DFT results

r2SCAN+rVV10 run on C15H14N4O in P2_1 finished: electron density-of-states effective mass = 5.8 m₀, effective density of states for electrons at T = 300 K = 3.5e+20 cm^-3, energy distance from the lowest conduction band to the next = 0.10 eV, mh = 2.9 m₀, hole density-of-states effective mass = 3.3 m₀, effective valence band density of states (300 K) = 1.5e+20 cm^-3
HSE06 with spin–orbit coupling run on CaGe2 in P-3m1 finished: undoped electrical conductivity over relaxation time along the a axis at 300 K = 50 ×10¹⁸ per Ω m s, undoped electrical conductivity over relaxation time along the a axis at 600 K = 49 ×10¹⁸ per Ω m s, undoped electrical conductivity over relaxation time along the a axis at 900 K = 50 ×10¹⁸ per Ω m s
DFT-r2SCAN run on petedunnite (CaZnSi2O6) in C2/c, neutral Ca monovacancy (VCa), Ca-rich finished: E_f (unrelaxed) = 11.23 eV, total magnetic moment change ΔM = 2 Bohr magnetons
DFT-r2SCAN run on Ta2Mo3 in I4/mmm, on the lattice of W2Mo3 finished: lowest zone-centre optic mode frequency (negative when imaginary) = 96.94 cm-1, ab-plane electron-phonon resistivity at 300 K = 4.564 μΩ-cm, c-axis electron-phonon resistivity at 300 K = 5.631 μΩ-cm, dimensionless electron–phonon coupling λel-ph = 0.300, average distance an electron travels between collisions at 300 K = 17.60 nm [experiment: unstrained Mo0.6Ta0.4 (alloy, Im-3m): resistivity 21.2 μΩ cm (273 K, dc four-probe)]
r2SCANh run on Zn3Be8GaTe12 in P1 finished: theoretical band gap with SOC = 1.00 eV, mass density = 5.25 g/cm3, energy relative to competing phases = 64 meV/atom
r2SCAN, averaged at 300 K, over all directions run on orthorhombic RbCaF3 finished: average hole effective mass = 6.59 m₀
r2SCAN+rVV10 run on antifluorite Rb2S in Fm-3m finished: mean net atomic charge of Rb from Bader analysis = 0.77 e, mean net atomic charge of S from Bader analysis = -1.53 e
r2SCAN with HSE06 band edges run on Ag2ZnSnS4 in I-42m, Zn on Ag's site, in the growth that favours it most (remark: further charges may be stable) finished: formation energy ΔEf with the Fermi level at the center of the bandgap = 0.38 eV
r2SCAN+D3(BJ) run on 1T-VSe2 finished: mean atomic volume = 20.3 A^3/atom
PBEsol+DMFT at 600 K run on KBaNbMoO6 in Fddd, double counting: following, bands: pbesol, kelvin: 600 finished: proportion of states on the magnetic ions at the poorer edge of the DMFT band gap, defined as 0 if the gap is absent or set by a broad band = 0.00 %
r2SCAN+rVV10 shifted to the HSE06 gap run on ordered Mg0.5Cd0.5Te0.5Se0.5 in R3m finished: static refractive index n(0) = 2.40, high-frequency dielectric constant = 5.77, real refractive index (589 nm) = 2.61, birefringence Δn at long wavelengths = 0.002, birefringence at 589 nm = 0.005, direct-transition absorption onset at α = 1 × 10⁴ cm⁻¹ = 1.93 eV
r2SCAN with HSE06 band edges run on Sc11Nb3O24 in P1, Zr dopant on a Sc site (ZrSc), site 1a at 0.18 0.36 0.88 finished: E_ZPL (hole capture, initial charge 0) = 3.94 eV, Franck–Condon shift for hole capture at charge 0 = 0.84 eV, mean phonon energy ħω for hole capture at q = 0 = 80 meV, lower bound on the electron–phonon coupling strength (Huang–Rhys S) for hole capture at defect charge 0 = 10.5, classical activation energy for non-radiative capture of a hole by the defect with charge 0 = 2.88 eV, Eem (radiative h⁺ capture, initial charge 0) = 3.10 eV